How well do first-principles methods describe γ-Ca2SiO4?

### Heat capacity at 300 K
| source | value | notes |
|---|---|---|
| r2SCAN | 126.7 J/(K mol Ca2SiO4) | calculated |
| r²SCAN, quasi-harmonic to first order, at constant pressure, with the electrons' part, if any | 126.7 J/(K mol Ca2SiO4) | calculated |
| first-order quasi-harmonic phonons in HSE06 (with r²SCAN's k-mesh correction) | 126.7 J/(K mol Ca2SiO4) | calculated |
| experiment | 30.27 cal/(mol K) | heat capacity, γ, 298 K |
| experiment | 126.8 J/(mol K) | heat capacity, γ, 298.15 K |

### Volume
| source | value | notes |
|---|---|---|
| PBE0 | 13.76 Å³/atom | calculated |
| r2SCAN | 13.71 Å³/atom | calculated |
| HSE06 | 13.78 Å³/atom | calculated |
| the RPA on the volume (on r²SCAN's orbitals) | 13.76 Å³/atom | calculated |
| CHGNet 0.3.0 (machine-learned potential) | 14.13 Å³/atom | calculated |
| PBEsol | 13.64 Å³/atom | calculated |
| r²SCAN+rVV10 | 13.57 Å³/atom | calculated |
| r²SCAN+D3(BJ) | 13.54 Å³/atom | calculated |
| rigid-ion Morse (force field) | 13.85 Å³/atom | calculated |
| LDA | 13.09 Å³/atom | calculated |
| r²SCAN+D3(BJ)-ATM | 13.58 Å³/atom | calculated |
| MACE-MPA-0 (machine-learned potential) | 14.16 Å³/atom | calculated |
| MACE-MPA-0+D3(BJ) (machine-learned potential) | 13.79 Å³/atom | calculated |
| PET-OMat-S (machine-learned potential) | 14.13 Å³/atom | calculated |
| experiment | 14.02 Å³/atom | diffraction |
| experiment | 13.72 Å³/atom | diffraction |

### Density
| source | value | notes |
|---|---|---|
| PBEsol | 2.995 g/cm³ | calculated |
| PBE0 | 2.97 g/cm³ | calculated |
| derived from the RPA on the volume (on r²SCAN's orbitals) | 2.968 g/cm³ | calculated |
| HSE06 | 2.97 g/cm³ | calculated |
| r²SCAN+U | 2.98 g/cm³ | calculated |
| r2SCAN | 2.98 g/cm³ | calculated |
| r²SCAN+rVV10 | 3.01 g/cm³ | calculated |
| experiment | 2.965 g/cm³ | γ (calico-olivine), synchrotron powder diffraction |

### Formation energy
| source | value | notes |
|---|---|---|
| PBE0 | -3.189 eV/atom | calculated |
| r²SCAN+U | -3.412 eV/atom | calculated |
| the RPA on formation and cohesion (on r²SCAN's orbitals) | -3.35 eV/atom | calculated |
| r²SCAN+rVV10 | -3.372 eV/atom | calculated |
| PBEsol | -3.174 eV/atom | calculated |
| SevenNet-0 (machine-learned potential) | -3.117 eV/atom | calculated |
| LDA | -3.507 eV/atom | calculated |
| MACE-MPA-0 (machine-learned potential) | -3.232 eV/atom | calculated |
| r²SCAN+D3(BJ)-ATM | -3.367 eV/atom | calculated |
| r2SCAN | -3.327 eV/atom | calculated |
| HSE06 | -3.173 eV/atom | calculated |
| experiment | -539 kcal/mol, or -3.339 eV/atom | formation enthalpy, γ, single crystal, 298 K |
| experiment | -2253 kJ/mol, or -3.336 eV/atom | formation enthalpy, γ, 298.15 K |
| experiment | -546.2 kcal/mol, or -3.384 eV/atom | formation enthalpy, γ, 298 K |
| experiment | -554 kcal/mol, or -3.432 eV/atom | formation enthalpy, γ, 298 K |